First-principles data

formula	symmetry	case	theory	result	measured
Y3RuI3 (yttrium ruthenium iodide)	#11	-	r2SCAN+rVV10	density 5.63 g/cc; E_compound − E_competing phases -10 meV per atom; energy of cohesion 4.58 eV atom⁻¹; D(EF) 0.27 per eV per atom	-
Ag2CeBr6 (silver cerium bromide)	#162	-	r2SCAN+rVV10 with independent particles and r2SCAN+rVV10's gap	independent-particle electronic dielectric constant 6.55; variation of the optical absorption onset with polarisation 0.02 eV	-
orthorhombic BaCl2	#62	-	r2SCAN+rVV10	ΔHf -3.03 eV atom⁻¹	formation enthalpy = -858.5 kJ/mol (298 K, experimental value from the JANAF tables)
Heusler HfPd2Al	Fm-3m	at 8 GPa	PBEsol	cell volume per atom 15.3 Å3/atom	-
SnPtS4 (tin platinum sulfide)	#10	-	LDA	computed bandgap 0.60 eV	-
L10 MnPt	-	-	r2SCAN	density 14.13 g/cc; energy of cohesion 5.21 eV atom⁻¹; D(EF) 0.088 per eV per atom	-
Ir-Cu compound Ir3Cu	#187	-	PBEsol	Debye temperature ΘD from the average sound velocity 368.2 K	-
Co2ZrSi2 (cobalt zirconium silicide)	#139	under an applied pressure of 5 GPa	LDA	DOS near EF (about ±0.2 eV) 0.484 states/eV per atom	-
MgCd(BF4)F3	#148	-	HSE06	computed direct band gap 7.84 eV	-
LiNiF3 (lithium nickel fluoride)	#1	transition: Curie	r2SCAN+rVV10 fit to orders, Monte Carlo	TC from Jij fitted to energies of spin configurations 49 K	-
HfZrCN	#156	-	PBEsol	B0 249 GPa	-
Na3La3Sn2Se8 (sodium lanthanum tin selenide)	#5	-	HSE06	magnetic moment per atom 0.00 μB per atom	-
BaSeS	#9	-	r2SCAN+rVV10	computed bandgap 1.44 eV	-
RbAu3Se2	P-3m1	+3.6% biaxial strain in the (0001) plane	revPBE	effective mass of electrons 0.35 m_e	-
LiBeF3 (lithium beryllium fluoride)	#114	-	r2SCAN+rVV10	ΔHf -3.36 eV atom⁻¹	LiBeF3 (phase not stated): formation enthalpy = -3.421 eV/atom (298 K)
cooperite (PtS)	-	under an applied pressure of 4 GPa	PW91	cell volume per atom 18.6 Å3/atom	PtS (P42/mmc) at ambient pressure: volume = 18.36 Å³/atom (diffraction)